Calculated properties

compound  symmetry  system  expt.  functional  result
foordite (tin niobate) (SnNb2O6)  -  -  -  a learned potential, quasi-harmonic to first order, at constant pressure, on a structure that the potential relaxed and DFT didn't  MLIP-predicted specific heat at constant pressure at 300 K 173.7 J/(mol K)
BaUWO7  Cmcm  -  -  r²SCAN+rVV10, harmonic  edge wavenumber ratio ν_high/ν_low for the first gap in the r2SCAN lattice vibration spectrum (1 in the absence of a gap) 1.06; E_ZPE (r2SCAN) 62.3 meV atom⁻¹; vib. entropy (298 K, r2SCAN) 232 J/(mol K)
rock-salt calcium monoselenide (CaSe)  -  -  heat capacity 48.1 J/(mol K) (B1, 298.15 K), standard entropy 67 J/(mol K) (B1, 298.15 K)  DFT (PBEsol)  average linear thermal expansion coefficient at 300 K 14.68 ×10⁻⁶ K⁻¹; Gruneisen gamma at 300 K 1.474; Cp at 300 K 48.48 J/(mol K); entropy (298.15 K) 69.78 J/(mol K)
β-Li2TiO3  C2/c  -  heat capacity 111.1 J/(mol K) (298.15 K, National Bureau of Standards selected value)  a learned potential, quasi-harmonic to first order, at constant pressure, on a structure that the potential relaxed and DFT didn't  MLIP-predicted specific heat at constant pressure at 300 K 115.8 J/(mol K)
CsCl-type CaHg  Pm-3m  -  -  DFT-LDA  average linear thermal expansion coefficient at 300 K 18.82 ×10⁻⁶ K⁻¹; Gruneisen gamma at 300 K 1.683; Cp at 300 K 50.70 J/(mol K); entropy (298.15 K) 93.66 J/(mol K)
WVN2  P-6m2  -  -  PET-OMAD-S (machine-learned potential)  entropy (298.15 K) 63.92 J/(mol K)
ordered Na0.5Li0.5NO3  R-3  -  -  PET-OMAD-S (machine-learned potential)  average linear thermal expansion coefficient at 300 K 39.68 ×10⁻⁶ K⁻¹; Gruneisen gamma at 300 K 1.582; Cp at 300 K 86.15 J/(mol K); entropy (298.15 K) 100.35 J/(mol K)
Ti3PdPt2Ge3  P3m1  temperature: 300  -  PET-OMAD, anharmonic (SCPH), at 300 K, on a structure that the potential relaxed and DFT didn't  volume at 300 K from SCPH with a machine-learned potential 17.32 Å³ per atom; vibrational entropy at 300 K by SCPH in a learned potential 277.2 J/(mol K)
NaDyPb2  P4/mmm  -  -  PBEsol, quasi-harmonic to first order, at constant pressure  heat capacity at constant pressure at 300 K by PBEsol 103.2 J/(mol K)
Cu2SiO3  Cmc21  -  -  PET-OMAD-S (machine-learned potential)  lowest Γ-point phonon frequency excluding acoustic modes (imaginary reported as negative) 52.91 cm^-1; average linear thermal expansion coefficient at 300 K 8.224 ×10⁻⁶ K⁻¹; Gruneisen gamma at 300 K 0.445; Cp at 300 K 110.46 J/(mol K); entropy (298.15 K) 135.18 J/(mol K)
lithium fluoride (LiF)  -  under an applied pressure of 5 GPa  LiF (Fm-3m) at ambient pressure: linear thermal expansion coefficient 34.4 10⁻⁶/K (300 K), Grüneisen parameter 1.6 (298 K, thermodynamic Grüneisen parameter), heat capacity 41.686 J/(mol K) (298.15 K, from polynomial fit to data), standard entropy 35.66 J/(mol K) (single crystal, 298.15 K, low-temperature calorimetry)  DFT (PBEsol)  average linear thermal expansion coefficient at 300 K 22.73 ×10⁻⁶ K⁻¹; Gruneisen gamma at 300 K 1.524; Cp at 300 K 39.94 J/(mol K); entropy (298.15 K) 31.26 J/(mol K)
Zn2SeS  P-4m2  -  -  DFT (PBEsol)  average linear thermal expansion coefficient at 300 K 6.849 ×10⁻⁶ K⁻¹; Gruneisen gamma at 300 K 0.798; Cp at 300 K 92.88 J/(mol K); entropy (298.15 K) 131.12 J/(mol K)
ordered In0.25Ga0.75P  P-4m2  -  -  DFT (PBEsol)  lowest Γ-point phonon frequency excluding acoustic modes (imaginary reported as negative) 67.51 cm^-1; average linear thermal expansion coefficient at 300 K 5.001 ×10⁻⁶ K⁻¹; Gruneisen gamma at 300 K 0.692; Cp at 300 K 44.26 J/(mol K); entropy (298.15 K) 55.70 J/(mol K)
CaLaAu2Ge2  P-3m1  -  -  r²SCAN, quasi-harmonic to first order, at constant pressure  heat capacity at constant pressure at 300 K (r2SCAN) 148.8 J/(mol K)
copper trifluoride (CuF3)  R-3c  -  -  PBEsol, quasi-harmonic to first order, at constant pressure, with the electrons' part, if any  heat capacity at constant pressure at 300 K by PBEsol 85.6 J/(mol K)
rock-salt rubidium chloride (RbCl)  Fm-3m  under an applied pressure of 0.5 GPa  RbCl (cubic, Fm-3m) at ambient pressure: standard entropy 95.2 J/(mol K) (298 K); RbCl (rock salt, Fm-3m) at ambient pressure: heat capacity 51.6 J/(mol K) (298 K)  DFT (PBEsol)  Cp at 300 K 51.10 J/(mol K); entropy (298.15 K) 93.20 J/(mol K)